{"formula": "InSbSe2", "sg": "R-3m", "xc": "r²SCAN+rVV10", "density of states at the Fermi energy [per eV per atom]": 0.044}
{"formula": "olivine-type Mg₂GeSe₄", "case": "using the r²SCAN-relaxed structure", "xc": "r²SCAN0", "computed minimum direct band gap [eV]": 3.46, "experimental value": "band gap = 2.02 eV (orthorhombic, single crystal)"}
{"formula": "Ag₅Au₃Si₂", "sg": "Imma", "xc": "r2SCAN", "net magnetic moment μ [μ_B/atom]": 0.00}
{"formula": "MgIrGa₂", "sg": "P2₁/c", "case": "Mg vacancy hopping, path: the easiest", "xc": "r²SCAN on a learned potential's paths", "migration energy [eV]": 1.92}
{"formula": "ZrIrPtZn", "sg": "I-4m2", "xc": "PET-OMat-S (machine-learned potential)", "lowest q = 0 optical phonon frequency ν_opt (minus sign if imaginary) [cm^-1]": 115.2}
{"formula": "RbLiNbF₆", "sg": "P-31c", "xc": "HSE06", "computed band gap [eV]": 2.44}
{"formula": "Sr₂Pb₂GdCu₃O₈", "sg": "P4/mmm", "xc": "r²SCAN+U", "formation energy from the elements [eV/atom]": -1.96}
{"formula": "inverse spinel Mg₂SnO₄", "sg": "Imma", "xc": "PBEsol", "lowest q = 0 optical phonon frequency ν_opt (minus sign if imaginary) [cm^-1]": 116.6, "direction-averaged optical dielectric constant": 3.538, "mean long-wavelength refractive index": 1.881}
{"formula": "Cmmm Ta5B6(010) on Cmcm NbB(010)", "xc": "r²SCAN+rVV10", "closest atomic contact across the interface [Å]": 2.36}
{"formula": "TaPd₃Pt₄", "sg": "I4/mmm", "xc": "r2SCAN", "lightness (L*)": 83, "a*": 0.00, "colour coordinate b*": 4, "C*": 4}
{"formula": "beta-Cu₂V₂O₇", "sg": "C2/c", "xc": "r2SCAN", "me* (4° from [001]) [m0]": 2.4, "electron mass parallel to the b-axis [m0]": 2.9, "mn* at 4° to the bc-plane normal [m0]": 14}
{"formula": "YNiSb", "sg": "F-43m", "case": "(1 0 0) slab, YSb-terminated, with Ni beneath, from the bulk band edges", "xc": "r2SCAN", "CBM depth below vacuum [eV]": 2.99}
{"formula": "Cs₂V₄O₉", "sg": "P4₂/m", "case": "600 K", "xc": "r²SCAN+U", "κ_lat (a axis) [W/(m·K)]": 1.2, "b-direction phonon thermal conductivity kph [W/(m·K)]": 1.2, "κL along c [W/(m·K)]": 0.53}
{"formula": "Mn₄Fe₃Al", "sg": "Pmmm", "xc": "r2SCAN", "formation energy from the elements [eV/atom]": -0.02}
{"formula": "TiPt2Cu2", "sg": "C2/m", "xc": "r2SCAN", "mean ε2 over 800–2500 nm (interband only, no Drude term)": 24}
{"formula": "Ca₅Pd₄Au", "sg": "P4/mmm", "xc": "r2SCAN", "plasma frequency [eV]": 4.60, "RMS Fermi velocity [×10⁵ m/s]": 6.86, "ρ0λ product [×10⁻¹⁶ Ω m²]": 18.6, "minimum plasma energy ħω_p [eV]": 4.38, "max. plasma freq. [eV]": 4.71, "product of resistivity and electron mean free path along the most favourable axis [×10⁻¹⁶ Ω m²]": 17.5}
{"formula": "1L TiS₃ on a Pt (110) electrode", "xc": "r²SCAN+rVV10", "remark": "the sheet didn't stay whole", "work of adhesion W_adh for rigid separation [J/m2]": 2.127, "interfacial separation d_int [Å]": 2.071, "contact work function [eV]": 5.295, "vacuum-level shift ΔE_vac upon sheet adsorption [eV]": -0.320}
{"formula": "Zn₂TiF₈", "sg": "C2/m", "case": "holes", "xc": "HSE06 + spin-orbit coupling", "S at carrier concentration 1e+18 cm⁻³ and T = 900 K [uV/K]": 854, "S at carrier concentration 1e+19 cm⁻³ and T = 900 K [uV/K]": 655, "S at carrier concentration 1e+20 cm⁻³ and T = 900 K [uV/K]": 457, "S at carrier concentration 1e+21 cm⁻³ and T = 900 K [uV/K]": 257}
{"formula": "Cs₃Rb₂PuO₆", "sg": "C2/m", "xc": "r²SCAN+U", "computed band gap [eV]": 2.38}
{"formula": "La2Pd4SbAs3", "sg": "P-4m2", "xc": "r2SCAN", "mean ε2 over 800–2500 nm (interband only, no Drude term)": 30}
{"formula": "AgBr", "sg": "F-43m", "xc": "r2SCAN", "formation energy from the elements [eV/atom]": -0.42, "experimental value": "AgBr (Fm-3m): formation enthalpy = -99.2 kJ/mol (298 K)"}
{"formula": "α-quartz SiO₂", "sg": "P3₂21", "case": "N-on-O substitution paired with a B-on-Si substitution", "xc": "HSE06", "remark": "B_Si–N_O(+3) may not be converged; the host may rearrange around B_Si–N_O(+3); shallow levels aren't counted", "maximum stable charge [e]": 3}
{"formula": "Zr₄NiGa", "sg": "I422", "xc": "r2SCAN", "zirconium 4d density of states at the Fermi energy per eV per zirconium atom": 1.25, "nickel 3d density of states at the Fermi energy per eV per nickel atom": 0.60, "gallium 4s density of states at the Fermi energy per eV per gallium atom": 0.026, "gallium 4p density of states at the Fermi energy per eV per gallium atom": 0.36}
{"formula": "Y₈Zn₂S", "sg": "C2/m", "xc": "r2SCAN", "zz component of the Zn electric-field-gradient tensor in its principal axis system [×10²¹ V/m²]": 3.43, "(Vxx − Vyy)/Vzz at the Zn site": 0.63, "absolute value of eQV_zz/h at the zinc nucleus [MHz]": 10.1, "highest Zn NQR frequency [MHz]": 2.85, "zz component of the S electric-field-gradient tensor in its principal axis system [×10²¹ V/m²]": 0.64, "(Vxx − Vyy)/Vzz at the S site": 0.30}
{"formula": "Be₂GeSiP₄", "sg": "I-4", "case": "Li-on-Be substitution, Wyckoff site 2c, atomic coordinates 0, 0.5, 0.25", "xc": "HSE06", "E(0/1-) - E_VBM [eV]": 0.06, "E_CBM - E(0/1-) [eV]": 1.52}
{"formula": "CsTlGeS₃", "sg": "P-1", "xc": "r²SCAN+rVV10", "energy above the convex hull [meV per atom]": 0.0, "cohesive energy per atom [eV/atom]": 3.58, "D_calc [g cm⁻³]": 4.66, "formation energy per atom including spin-orbit coupling [eV/atom]": -0.820}
{"formula": "vacancy-ordered double perovskite Cs2TeBr6", "sg": "Fm-3m", "xc": "r²SCAN+rVV10", "energy above the convex hull [meV per atom]": 0.0, "cohesive energy per atom [eV/atom]": 2.69, "D_calc [g cm⁻³]": 4.52, "formation energy per atom including spin-orbit coupling [eV/atom]": -1.246}
{"formula": "antifluorite Mg₂Si", "xc": "RPBE", "shear modulus (isotropic average) [GPa]": 44.1, "polycrystalline Young's modulus E [GPa]": 103, "polycrystalline Poisson's ratio ν": 0.168, "elastic stiffness constant C11 [GPa]": 113, "elastic stiffness constant C12 [GPa]": 21.2, "elastic stiffness constant C13 [GPa]": 21.2, "experimental value": "shear modulus = 47.6 GPa (single crystal, isotropic average of measured single-crystal elastic constants), Young's modulus = 117 GPa, Poisson's ratio = 0.18, C11 = 121 GPa, C12 = 22 GPa"}
{"formula": "BaSrGdNbO₆", "sg": "P-1", "xc": "r2SCAN", "atomic volume [Å3/atom]": 14.9}
{"formula": "ScAsS₃", "sg": "Pnma", "xc": "r²SCAN + spin-orbit coupling", "remark": "The undoped crystal's own electrons and holes change the coefficient by 10 μV/K or more up to 10¹⁸ per cm³ at 900 K, and the second set's often at heavier doping and lower temperature too. Those values hang on the gap, and on giving electrons and holes the same relaxation time. r2SCAN usually makes a gap too narrow. HSE06 gives these bands a gap of 1.58 eV", "undoped a-axis Seebeck coefficient at 600 K [uV/K]": 938, "undoped a-axis Seebeck coefficient at 900 K [uV/K]": 669, "intrinsic b-axis thermopower at 600 K [uV/K]": -705, "intrinsic b-axis thermopower at 900 K [uV/K]": -491, "c-axis Seebeck coefficient αc (undoped, T = 600 K) [uV/K]": 776, "c-axis Seebeck coefficient αc (undoped, T = 900 K) [uV/K]": 546}
{"formula": "C substituting for Si at the C49-TiSi₂(021)/Si(110) interface", "case": "impurity sheet density 1.19×10¹⁴ cm⁻²", "xc": "HSE06", "remark": "the contact is strongly strained; an idealized interface; the same calculation in r2SCAN failed its lab check", "impurity energy at the interface relative to the Si interior [eV]": -0.94, "dopant segregation energy, C49-TiSi₂ bulk to interface [eV]": -1.77, "ΔE_partition (Si → C49-TiSi₂) [eV]": 0.83}
{"formula": "RbK₂Bi₃S₆", "sg": "P-3m1", "xc": "r²SCAN+rVV10", "net magnetic moment μ [μ_B/atom]": 0.00}